Formula & Space group & Method & Result & experiment \\
\hline
rhombohedral Cd4SeS3 & R3m & r2SCAN and r2SCAN+rVV10 & electronic permittivity 5.76; ionic permittivity 3.43; refractive index 2.40; birefringence 0.008; reflectance below the gap 0.169; electronic polarisability 30.3 Å³ per formula unit & CdSe0.25S0.75 (alloy, P63mc): refractive index = 2.32 (film, transmission) \\
orthorhombic BaTi3Nb4O17 & Cmcm & HSE & electronic permittivity 4.93; refractive index 2.22; birefringence 0.037; reflectance below the gap 0.144; electronic polarisability 42.8 Å³ per formula unit & - \\
monoclinic Ag2SeO3 (silver selenite) & P21/c & HSE & electronic permittivity 4.08; refractive index 2.02; birefringence 0.075; reflectance below the gap 0.114; electronic polarisability 10.6 Å³ per formula unit & - \\
tetragonal Zn2AuGaTe4 & I-42m & r2SCAN and r2SCAN+rVV10 & electronic permittivity 10.4; ionic permittivity 2.57; refractive index 3.22; birefringence 0.046; reflectance below the gap 0.277; electronic polarisability 41.6 Å³ per formula unit & - \\